Q: What does r2SCAN+rVV10 give for a Fm-3m CdO(100)/Pbam Ca2SnO4(101) junction?
A: The work of separation W_sep is 1.03 J m-2, the d_min (film–substrate) is 2.24 Å and the interfacial dipole energy is 0.184 eV.

Q: What does r²SCAN give for Ca2PtSi3 (P6/mmm, No. 191)?
A: The stiffness matrix element C11 is 220 GPa, the stiffness matrix element C12 is 71.0 GPa, the stiffness matrix element C13 is 31.6 GPa, the stiffness matrix element C33 is 97.5 GPa and the stiffness matrix element C44 is 39.8 GPa.

Task: estimate the r2SCAN+rVV10 result for TeS2 (C2, No. 5) (300 K).
Answer: phonon frequency below which 50% of the heat is carried for a grain size of 100 nm 46 cm⁻¹ and phonon frequency below which 90% of the heat is carried for a grain size of 100 nm 114 cm⁻¹

Q: What does r2SCAN with HSE06 band edges give for the point defect F_Se in CuBeGaSe3 (Cm, No. 8) (Wyckoff site 2a, x = 0.49, y = 0, z = 0.73) (remark: further charges may be stable)?
A: The transition level ε(1+/1-) measured from the VBM is 0.72 eV and the transition level ε(1+/1-) measured down from the CBM is 1.07 eV.

Task: estimate the PET-OMat-S (machine-learned potential) result for YPt5Te (P4/mmm, No. 123).
Answer: arithmetic mean of the Voigt and Reuss shear moduli 44.41 GPa, isotropic Young's modulus in the Voigt–Reuss–Hill (VRH) scheme 121.1 GPa, elastic stiffness coefficient c11 199.1 GPa, elastic stiffness coefficient c12 129.2 GPa, elastic stiffness coefficient c13 120.8 GPa and elastic stiffness coefficient c33 193.8 GPa

Task: estimate the r2SCAN+SOC result for AlSnSe (R-3m, No. 166) (remark: The undoped crystal's own electrons and holes change the coefficient by 10 μV/K or more up to 10²⁰ per cm³ at 300 K, up to 10²⁰ at 600 K and up to 10²¹ at 900 K, and the second set's often at heavier doping and lower temperature too. Those values, of which some even have their sign reversed, hang on the overlap, and on giving electrons and holes the same relaxation time. r2SCAN can close a real gap. HSE06 gives these bands no gap).
Answer: S (undoped, 600 K) -21 μV/K and S (undoped, 900 K) -36 μV/K

Task: estimate the r²SCAN result for ZrTi2Au (Ama2, No. 40).
Answer: N_4d(EF) of Zr in states/(eV·Zr atom) 0.72, N_3d(EF) of Ti in states/(eV·Ti atom) 0.83 and N_5d(EF) of Au in states/(eV·Au atom) 0.092

Q: What does GGA-PBEsol give for KAuSe2 (P4/mbm, No. 127)?
A: The atomic volume is 27.1 Å^3/atom.
In the lab, KAuSe2 (P4/mbm) shows a volume of 27.16 Å³/atom (diffraction).